First-principles data

DFT-HSE06 gives Sr5EuYAl(BO3)6 (P1) a calculated E_gap of 3.24 eV. DFT-HSE06 gives Sc2Co2Si (C2/c) a calculated E_gap of 0.00 eV. DFT-r2SCAN predicts that LaMgAl3 (I4mm) has a calculated E_gap of 0.00 eV. DFT-r2SCAN predicts that monoclinic Rh2SnP (P21/c) has a calculated E_gap of 0.00 eV. DFT-HSE06 gives orthorhombic CsNaSiAs2 (Cmme) a calculated E_gap of 1.44 eV. LDA (VWN) gives rhombohedral LaYSeP (R3m) a calculated E_gap of 0.00 eV. DFT-HSE06 predicts that Rb2YTe3O12 (R-3m) has a calculated E_gap of 0.00 eV. DFT-HSE06 gives monoclinic Na2Cu2PuS4 (C2/m) a calculated E_gap of 1.04 eV. r2SCAN+SOC gives orthorhombic ordered Ta0.5Nb0.5MoP2 (Amm2) a calculated E_gap of 0.00 eV. DFT-HSE06 gives trigonal Rb3Li2PuF9 (P-3m1) a calculated E_gap of 3.99 eV. DFT-r2SCAN gives a thin film exposing the (100) face of SrScP (ca. 10 Å thick, in the ordered crystal's own setting) a calculated E_gap of 0.00 eV. DFT-HSE06 gives monoclinic Cs3PuO4(OH)2·3H2O (C2/c) a calculated E_gap of 3.83 eV. HSEsol predicts that a (001) film of ScTiSi (about 7 Å thick (on the ordered crystal's own axes), with Zr for the outermost Sc) has a calculated E_gap of 0.00 eV. DFT-r2SCAN gives La2Pd3Au4 (Fmmm) (-3% biaxial strain in the (100) plane) a calculated E_gap of 0.00 eV. HSE06+D3 predicts that naphthalene (C10H8) (0.5 GPa) has a calculated E_gap of 3.93 eV. Experimentally, C10H8 (P21/c) at ambient pressure has a band gap of 5.5 eV (upper end of the quoted range of measured gaps). r2SCAN+U gives triclinic Ca3CeAgV3O13 (P-1) a calculated E_gap of 1.16 eV. GW (G₀W₀@r2SCAN) predicts that Hg3Te2Cl2 (I213) has a calculated E_gap of 3.13 eV. When it is measured, the band gap is 2.6 eV. DFT-r2SCAN predicts that scheelite gadolinium vanadate has a calculated E_gap of 3.26 eV. DFT-HSE06 gives triclinic C7H7BBr2O4 (P-1) a calculated E_gap of 3.45 eV. DFT-HSE06 predicts that monoclinic ZnSnSi2O6 (C2/c) has a calculated E_gap of 4.26 eV. HISS predicts that RbLi2F3 (Immm) has a calculated E_gap of 10.60 eV. DFT-r2SCAN predicts that monoclinic K6U5O15(AsO4)2 (P21/c) has a calculated E_gap of 2.13 eV. r2SCAN-L predicts that tetragonal Sc3Au2In (P4/mmm) has a calculated E_gap of 0.00 eV. HSE06+D3(BJ) gives SnGeSSe3 (P3m1) a calculated E_gap of 0.69 eV. DSH gives zinc blende aluminum nitride (biaxial ε∥ = -3%, (001) plane) a calculated E_gap of 5.27 eV. When unstrained AlN (zincblende, F-43m) is measured, the band gap is 5.34 eV. HSEsol gives Nb3Rh (Pm-3n) a calculated E_gap of 0.00 eV. Experimentally, it has a band gap of 0 eV (A15, a metal, no gap). DFT-HSE06 gives tetragonal Cs2VI2Br4 (I4/mmm) a calculated E_gap of 1.11 eV. DFT-HSE06 gives tetragonal Ag2Cu3Zn (P4/mmm) a calculated E_gap of 0.00 eV. DFT-PBEsol gives a (1 0 0) slab of tetragonal BaMgGa3 (I-4m2) (t_film = 11.3 Å) a calculated E_gap of 0.00 eV. DFT-r2SCAN predicts that Hf3Pt3Sb4 (I-43d) has a calculated E_gap of 0.98 eV. DFT-HSE06 predicts that trigonal CeMgPd2As2 (P-3m1) has a calculated E_gap of 0.00 eV. DFT-HSE06 predicts that hexagonal actinium tribromide (P63/m) has a calculated E_gap of 5.17 eV.